{"formula": "triclinic Ca5Ge3O11", "sg": "#2", "case": "antisite Ge on the Ca sublattice, site 2i at 0.29 0.7 0.0", "xc": "r2SCAN with HSE06 band edges", "remark": "further charges may be stable", "no-phonon line energy for electron trapping by the defect in charge state +1 [eV]": 2.61, "reorganization energy for electron capture by the q = +1 defect [eV]": 1.55, "⟨ħω⟩ (e⁻ capture, initial q = +1) [meV]": 47, "HR factor S, lower limit (e⁻ capture, charge state +1)": 33.3, "classical barrier height E_b for radiationless electron capture at defect charge +1 [eV]": 0.18, "E_em (radiative e⁻ capture, initial charge +1) [eV]": 1.07}
{"formula": "monoclinic barium strontium calcium oxide (Ba4SrCaO6)", "sg": "#12", "xc": "hybrid DFT (HSE06)", "mean interatomic distance between strontium and its 6 nearest neighbouring atoms [Å]": 2.632, "mean interatomic distance between barium and its 6 nearest neighbouring atoms [Å]": 2.729}
{"formula": "monoclinic rubidium palladium indium fluoride (RbPdInF6)", "sg": "#5", "xc": "DFT (r2SCAN)", "E_f [eV atom⁻¹]": -2.34}
{"formula": "tetragonal lutetium scandium selenide (LuScSe2)", "sg": "#123", "xc": "DFT-PBEsol", "E_f [eV atom⁻¹]": -1.65}
{"formula": "tetragonal Pb2MnSi2O7Br", "sg": "#100", "xc": "hybrid DFT (HSE06)", "net spin moment [μ_B/atom]": 0.00}
{"formula": "brownmillerite-type dicalcium aluminate", "case": "Zr-on-Al substitution (4-fold site), 1 in 8", "xc": "hybrid DFT (HSE06)", "calculated largest eigenvalue gap in the neighborhood of the Fermi level [eV]": 3.003, "calculated energy gap between occupied and unoccupied states [eV]": 1.393, "M_tot per cell [Bohr magnetons]": 1, "max. atomic spin moment m_s [Bohr magnetons]": 0.380}
{"formula": "tetragonal cesium calcium fluoride (Cs4Ca3F10)", "sg": "#139", "xc": "a hybrid's calculation of manganese's light (HSE06 ΔSCF on r2SCAN+U's structure, scaled to measurement)", "photon energy of Mn(II) emission [eV]": 2.235}
{"formula": "hexagonal calcium yttrium nickel carbide (CaYNi8C2)", "sg": "#191", "xc": "DFT (r2SCAN)", "optical reflectivity R at 450 nm [%]": 53, "optical reflectivity R at 550 nm [%]": 56, "optical reflectivity R at 633 nm [%]": 57, "optical reflectivity R at 650 nm [%]": 57}
{"formula": "orthorhombic intermetallic Ti2MnVPt4", "sg": "#65", "xc": "PBEsol+SOC", "remark": "doubtful", "DOS near E_F (about ±0.2 eV) [states/eV per atom]": 0.997, "max. atomic spin moment m_s [Bohr magnetons]": 3.318, "max. abs. orbital moment on a single atom [Bohr magnetons]": 0.029}
{"formula": "orthorhombic francium silver zirconium selenide (FrAgZrSe3)", "sg": "#63", "xc": "r2SCAN+rVV10", "E_f [eV atom⁻¹]": -1.23}
{"formula": "C8H6Br4", "sg": "P21/c", "xc": "r2SCAN+rVV10", "calculated lowest direct bandgap [eV]": 3.40}
{"formula": "BaHfF6", "sg": "Cmme", "case": "neutral Ba vacancy, Ba-rich", "xc": "DFT (r2SCAN)", "formation energy of the unrelaxed defect [eV]": 15.85, "ΔM_tot [Bohr magnetons]": 2}
{"formula": "Cs3Mn3V4O16", "sg": "P-1", "xc": "r2SCAN+U", "effective DOS N_v (T = 300 K) [per cm³]": 3.7e+20, "ΔE to next VB (same spin) [eV]": 0.34, "ΔE to VB top of opposite spin [eV]": 1.49}
{"formula": "orthorhombic silver tantalate", "sg": "#63", "case": "holes", "xc": "r2SCAN+SOC", "thermoelectric power (TEP) at 900 K with doping of 1e+18 per cubic centimetre [uV/K]": 880, "thermoelectric power (TEP) at 900 K with doping of 1e+19 per cubic centimetre [uV/K]": 681, "thermoelectric power (TEP) at 900 K with doping of 1e+20 per cubic centimetre [uV/K]": 483, "thermoelectric power (TEP) at 900 K with doping of 1e+21 per cubic centimetre [uV/K]": 288}
{"formula": "MnCr2S4", "sg": "C2/m", "xc": "DFT (r2SCAN)", "avg. Bader charge (Mn) [e]": 1.29, "avg. Bader charge (Cr) [e]": 1.40, "avg. Bader charge (S) [e]": -1.02}
{"formula": "α-Bi2O2(SeO3)", "case": "La-on-Bi substitution, site 8d at 0.11 0.09 0.47, in the growth that favours it most", "xc": "r2SCAN+rVV10 with HSE06 band edges", "remark": "Its formation energy is below zero at every Fermi level, so either the crystal takes up this defect in bulk, or a competing phase that would limit it isn't listed", "charge-state +3 formation energy (E_F at the VB maximum) [eV]": -1.77, "charge-state 0 formation energy (E_F at the VB maximum) [eV]": -0.12}
{"formula": "monoclinic copper mercury zinc bromide (Cu2HgZnBr6)", "sg": "#5", "xc": "r2SCAN+rVV10", "shear elastic modulus [GPa]": 9, "Young's modulus [GPa]": 24.1}
{"formula": "α-quartz SiO2", "sg": "P3221", "case": "interstitial Cu", "xc": "r2SCAN with HSE06 band edges", "zero-phonon energy for hole capture at a centre of charge -1 [eV]": 5.81, "relaxation energy for hole capture in charge state -1 [eV]": 1.32, "mean energy of the phonons coupled to hole capture by a centre of charge -1 [meV]": 71, "lower bound on the HR factor for hole capture at charge -1": 18.6, "classical barrier for nonradiative hole capture in charge state -1 [eV]": 3.80, "emission peak energy for radiative hole capture in charge state -1 [eV]": 4.48}
{"formula": "Sr4ZnRe2O12", "sg": "R-3m", "xc": "DFT (r2SCAN)", "electron effective mass m* [mₑ]": 2.00}
{"formula": "La2AlSn2", "sg": "Immm", "xc": "DFT (r2SCAN)", "Sn 5s orbital occupancy per atom": 1.3, "normalized first moment of the occupied Sn 5s projected density of states about E_F [eV]": -7.32, "Sn 5p orbital occupancy per atom": 2.8, "normalized first moment of the occupied Sn 5p projected density of states about E_F [eV]": -2.26}
{"formula": "orthorhombic AgB3O5", "sg": "#33", "case": "at 300 K", "xc": "DFT (r2SCAN)", "frequency at 50% cumulative lattice thermal conductivity [cm^-1]": 179, "frequency at 90% cumulative lattice thermal conductivity [cm^-1]": 566}
{"formula": "Ba2GdMoO6", "sg": "C2/m", "case": "(010) surface, ending in O over 2 Ba, from the bulk band edges", "xc": "r2SCAN+U", "surface ionisation energy [eV]": 2.45}
{"formula": "trigonal La2O3(0001) on top of cubic Ge(111)", "xc": "r2SCAN+rVV10", "interface separation energy [J/m²]": 0.347, "shortest interfacial contact distance [Å]": 1.90, "interfacial dipole energy [eV]": -2.73}
{"formula": "cubic Nb(100) on top of cubic TbHg(100)", "xc": "r2SCAN+rVV10", "interface separation energy [J/m²]": 2.80, "shortest interfacial contact distance [Å]": 2.98, "work function difference (film minus the substrate) [eV]": 0.253}